{"compound": "Mn2RhPb", "space_group": "No. 119", "method": "DFT-PBEsol", "net magnetization [μB per atom]": 0.00}
{"compound": "Y3Ag4", "space_group": "No. 139", "method": "DFT-r2SCAN", "net magnetization [μB per atom]": 0.00}
{"compound": "YCo4Si", "space_group": "No. 187", "method": "DFT-r2SCAN", "net magnetization [μB per atom]": 0.93, "experimental value": "YCo4Si (alloy, P6/mmm): saturation moment per atom 0.4491 μB (5 K, SQUID saturation magnetisation)"}
{"compound": "Ni4Au3", "space_group": "No. 139", "method": "BEEF-vdW", "remark": "doubtful: it relaxed to a cell whose proportions differ from the given one's by over 8%", "net magnetization [μB per atom]": 0.29}
{"compound": "Mg13Cr3S16", "space_group": "Im-3", "method": "DFT-r2SCAN", "net magnetization [μB per atom]": 0.38}
{"compound": "CuMg3O4", "space_group": "No. 166", "method": "DFT-HSE06", "net magnetization [μB per atom]": 0.12}
{"compound": "PdNi3", "space_group": "No. 44", "system": "opposite spins on successive (100) layers", "method": "DFT-r2SCAN", "net magnetization [μB per atom]": 0.00, "experimental value": "Ni0.75Pd0.25 (alloy, Fm-3m): saturation moment per atom 0.59 μB"}
{"compound": "NaAlO2", "space_group": "P21/c", "method": "DFT-PBEsol", "net magnetization [μB per atom]": 0.00}
{"compound": "Sb4MnSe8", "space_group": "No. 166", "system": "+0.8% (0001) biaxial strain", "method": "DFT-PBEsol", "net magnetization [μB per atom]": 0.29}
{"compound": "KCoTaS3", "space_group": "P21/m", "method": "DFT-r2SCAN", "net magnetization [μB per atom]": 0.20}
{"compound": "Ni3Ga2Ge", "space_group": "P-62m", "method": "DFT-r2SCAN", "net magnetization [μB per atom]": 0.00}
{"compound": "CaCoSi2O6 pyroxene", "method": "r²SCAN+U", "net magnetization [μB per atom]": 0.00}